Formula  Space group  Case  experiment  Method  Remark  Result
GePO5H  Cc, monoclinic  -  -  r2SCAN+D4  -  magnetization M 0.00 μB per atom
(11-20)-oriented Ga2SbBi surface  R3m, rhombohedral  film 8.9 angstroms in thickness  -  PBE  -  mean nearest-neighbor separation 2.710 Å; z_max − z_min of the slab's atomic positions 7.531 Å; minimum atomic pair distance r_min 2.682 Å
HgICl  Pmm2  -  -  HSE06+D3  -  mean atomic volume 33.2 Å³ per atom
ScLaAs2  P4/mmm, tetragonal  -  -  PBEsol  -  polycrystalline longitudinal sound velocity 4.922 km/s; transverse acoustic velocity vT in polycrystalline form 2.839 km/s; ΘD (elastic) 322.5 K
MgAl2Cl8  C2/c  -  -  r2SCAN+rVV10  -  magnetization M 0.00 μB per atom
Pt2GeSi  Pmc21, orthorhombic  -  -  MACE-MPA-0 (machine-learned potential)  -  mean atomic volume 16.0 Å³ per atom
Al2RhOs  I4/mmm, tetragonal  -  -  r²SCAN  -  E_f -0.83 eV atom⁻¹
OsRbOF4  C2/m, monoclinic  -  -  r2SCAN+rVV10  -  calculated density 5.97 g/cm^3; formation energy ΔEcp relative to the most competing phases -23 meV/atom; crystal binding energy relative to isolated atoms 4.52 eV atom⁻¹
PbRa3O  Pm-3m, cubic  -  -  r²SCAN  -  mean atomic volume 36.6 Å³ per atom
Ce2RuZn4  P4/nmm  -  -  PBE  -  largest atom-resolved magnetic moment 0.91 μB; μ_0M_s 0.00 T; magnitude of the spin polarization at the Fermi level 0.0 %; lowest energy among non-FM spin configurations, referenced to FM -5 meV per magnetic atom
rhombohedral Al4C3  R-3m  +1% biaxial strain in the (0001) plane  unstrained Al4C3 (R-3m): volume 11.42 Å³/atom (diffraction)  PBE  -  mean atomic volume 11.9 Å³ per atom
Nb2TiCN2  P-6m2, hexagonal  -  -  SevenNet-0 (machine-learned potential)  without LO-TO splitting  highest-frequency Γ mode without LO–TO splitting 636 cm⁻¹